According to PBEsol, ordered Sn₀.₁₂₅Si₀.₈₇₅ (Amm2) (+2.25% uniaxial strain along [001]) has a cell volume per atom of 21.8 Å3/atom.
At the HSE06 with spin–orbit coupling level, Ba₉Ge₄O (I4/m) shows an intrinsic Seebeck coefficient at 300 K of -442 μV K⁻¹, an intrinsic Seebeck coefficient at 600 K of -259 μV K⁻¹ and an intrinsic Seebeck coefficient at 900 K of -196 μV K⁻¹.
At the r2SCAN+rVV10 level, W₂MoTe₂S₄ (P3m1) shows an energy above the convex hull of 88 meV atom⁻¹, a cohesive energy (E_coh) of 5.08 eV/atom, a density ρ of 7.46 g cm⁻³ and a formation energy per atom including spin-orbit coupling of -0.605 eV/atom.
According to r²SCAN, ScTa₄B₆ (Cmmm) has a L* (CIELAB colour) of 75, a CIELAB a* of 1, a yellowness (b*) of 5 and a C* value in CIELAB color space of 5.
According to r²SCAN, AgRh(SO₄)₂ (C2/m) (remark: has imaginary modes; without LO-TO splitting) has an ω_max(Γ) of 1270 1/cm.
According to r2SCAN+rVV10, a rhodium(111) coating on bismuth oxide (1̄01) (bismite structure) has an equilibrium interface separation d_eq of 2.15 angstrom.
At the r2SCAN+rVV10 with HSE06 band edges level, Al replacing Sn in Cs₂Sn(NH₂)₆ (P3̄) (in equilibrium with the phases into which the crystal would decompose) shows a formation energy in the +1 charge state with the Fermi level at the valence band maximum of 0.18 eV, a formation energy in the 0 charge state with the Fermi level at the valence band maximum of 1.84 eV and a formation energy in the -1 charge state with the Fermi level at the valence band maximum of 4.23 eV.
According to r²SCAN, KBeAsO₄ (I4̄) has a principal EFG component V_zz at the O site of 13.5 ×10²¹ V/m², an EFG asymmetry (O) of 0.07, an O NQCC (absolute value) of 8.33 MHz and a highest O NQR frequency of 2.50 MHz.
At the PET-MAD-S 1.6+D3(BJ) (machine-learned potential) level, CsNaMg2Bi2 (P4mm) shows an incompressibility of 19 GPa.
At the HSE06 with spin–orbit coupling level, conduction-band electrons in ZrNiSi (Pnma) shows a 300 K Seebeck coefficient when doped to 1e+18 carriers per cubic centimeter of -25 μV K⁻¹, a 300 K Seebeck coefficient when doped to 1e+19 carriers per cubic centimeter of -25 μV K⁻¹, a 300 K Seebeck coefficient when doped to 1e+20 carriers per cubic centimeter of -24 μV K⁻¹ and a 300 K Seebeck coefficient when doped to 1e+21 carriers per cubic centimeter of -45 μV K⁻¹.
At the r²SCAN level, NiPu₂HfS₅ (Cmc2₁) shows an average atomic basin volume of nickel from Bader analysis of 11.9 Å³, an average atomic basin volume of plutonium from Bader analysis of 19.5 Å³, an average atomic basin volume of hafnium from Bader analysis of 12.5 Å³ and an average atomic basin volume of sulfur from Bader analysis of 22.3 Å³.
At the r²SCAN level, FeB-type hafnium monosilicide shows a pressure derivative of the highest mode frequency of 5.0 cm-1/GPa, a Grueneisen coefficient of the highest-lying vibrational mode of 1.92, a minimum phonon Gruneisen parameter with a low-frequency cutoff of 50 cm-1 of 1.1 and a volumetric elastic modulus of 159 GPa.
At the r²SCAN level, Cu4Al (P213) (at 600 K) shows a frequency at 50% cumulative lattice thermal conductivity of 48 1/cm and a frequency at 90% cumulative lattice thermal conductivity of 120 1/cm.
According to r2SCAN with HSE06 band edges, Zr replacing Y in NaY(PO₄)F (C2/m) has a free-to-bound emission linewidth at 300 K (hole capture in charge state 0) of 0.77 eV.
According to r²SCAN, Co₄Ni₅ (I4/mmm) has a N(E_F) of 0.93 per eV per atom.
At the r²SCAN level, Ta₂Cr (I4/mmm) shows an incompressibility of 219 GPa.
According to r²SCAN, PdZr₆N₄ (Cmcm) has an absorption cross section per unit volume of a small sphere in water from 400 to 700 nm of 23 μm²/μm³ and an absorption cross section per unit volume of a small sphere in water from 700 to 1350 nm of 4.7 μm²/μm³.
At the r2SCAN+rVV10 level, KGdTe₄ (P4/nbm) (at 300 K) shows a frequency at 50% cumulative lattice thermal conductivity of 37 1/cm and a frequency at 90% cumulative lattice thermal conductivity of 82 1/cm.
According to r²SCAN, Ti₂VMo (Fm3̄m) has a real permittivity ε′ at 633 nm of 1.3 and an ε″(633 nm) of 20.
At the r²SCAN level, Sr5Al9 (R-3m) shows a ρ_a(300 K) of 30 μΩ cm and an electrical resistivity along the c axis at 300 K of 180 μΩ cm.
According to HSE06+D3, rock-salt rubidium iodide has an aggregate shear modulus of 5.87 GPa, an aggregate Young's modulus of 15.3 GPa, a polycrystalline Poisson's ratio ν of 0.306, an elastic tensor component C11 of 35.8 GPa, an elastic tensor component C12 of 1.9 GPa and an elastic tensor component C13 of 1.9 GPa. In experiments on it, the shear modulus is 5.03 GPa, the Young's modulus is 13.04 GPa (NaCl structure, polycrystal, 298 K, Voigt-Reuss-Hill average of single-crystal constants, from single-crystal elastic constants), the Poisson's ratio is 0.304 (rock salt, 295 K, Hill average of measured single-crystal constants, ultrasonic pulse), the C11 is 25.57 GPa (cubic, single crystal, 300 K) and the C12 is 3.4 GPa.
At the r2SCAN+rVV10 level, RbKNaBr₃ (P2₁/m) shows a calculated E_gap of 4.46 eV.
According to r²SCAN, Pt2Cu3Au (P4/mmm) has a reflectivity for light of wavelength 450 nm of 57 %, a reflectivity for light of wavelength 550 nm of 58 %, a reflectivity for light of wavelength 633 nm of 66 % and a reflectivity for light of wavelength 650 nm of 67 %.
At the r2SCAN+rVV10 level, FrCuNpTe3 (Cmcm) shows an absolute value of the spin moment μ_S at the Np site (SOC included) of 3.26 μ_B.